Calculated properties

Formula	Space group	Case	Theory	Remark	Result	experiment
orthorhombic Mg$_2$ZrS$_4$	Cmcm	-	DFT-r2SCAN	-	electron density-of-states effective mass 0.41 m_0; conduction-band effective DOS at 300 K 6.5e+18 cm⁻³; CB1–CB2 separation 0.48 eV; hole effective mass 0.88 m_0; density-of-states mass m$_d$* for holes 1.7 m_0; effective density of states for holes at T = 300 K 5.6e+19 cm⁻³	-
monoclinic HfWSe$_4$	P2/m	+2.25% biaxial strain in the (001) plane, other dimensions held	DFT-HSE06	-	DOS within ~0.2 eV of E$_F$ 0.479 states/eV per atom	-
δ-gallium selenide	P6$_3$mc	-1% uniaxial strain along [11-20]	rVV10	-	computed bandgap energy 0.42 eV	GaSe (P63mc): band gap = 3.5 eV (film, 1 layer, 77 K, scanning tunnelling spectroscopy)
tetragonal Pu$_2$Pd$_2$In	P4/mbm	-	DFT-PBEsol	not the ground state	DOS within ~0.2 eV of E$_F$ 3.423 states/eV per atom; spin polarization around the Fermi energy 82.62 %; highest spin moment of any atom 4.843 Bohr magnetons	-
rhombohedral Ra$_3$Yb$_4$O$_9$	R32	-	DFT-r2SCAN	-	computed bandgap energy 0.41 eV	-
MgP2H10O10	P-1	-	r2SCAN+D3(BJ)	-	computed maximum bandgap in the neighbourhood of the Fermi energy 6.091 eV; computed electronic gap between occupied and empty levels 6.091 eV	-
V5Mo3	Cmmm	-	DFT-r2SCAN	-	formation enthalpy -0.09 eV atom⁻¹	-
orthorhombic TaIrSi	Pnma	no spin	DFT-HSE06	-	formation enthalpy -1.00 eV atom⁻¹	-
K2TlUCl6	C2/m	-	DFT-HSE06	-	computed E$_g$ (direct) 2.93 eV	-
rhombohedral Ra$_2$NCl	R-3m	-	r2SCAN+rVV10	-	main component V$_{zz}$ of the EFG tensor at Ra -2.76 ×10²¹ V/m²; Ra-site field-gradient asymmetry parameter 0.00; main component V$_{zz}$ of the EFG tensor at N 0.58 ×10²¹ V/m²; N-site field-gradient asymmetry parameter 0.00; magnitude of C$_Q$(N) 0.286 MHz; highest ν$_{NQR}$(N) 0.214 MHz	-
Pm-3m PrCd(110) on top of P-4m2 Ga$_2$AsP(100) [zincblende (110)]	-	-	r2SCAN+rVV10	-	minimum interfacial distance 2.92 Å; dipole potential step across the interface -1.01 eV	-
trigonal Li$_3$CeSb$_2$	P-3m1	-	r2SCAN shifted to the HSE06 gap	-	computed excess of the optical onset over the energy gap 0.90 eV; direct-transition absorption onset at α = 10 × 10⁴ cm⁻¹ 1.63 eV; direct absorption coefficient at 589 nm 31 per μm; ideal solar cell efficiency for a 0.5 μm thick absorber with direct absorption only 8.2 %	-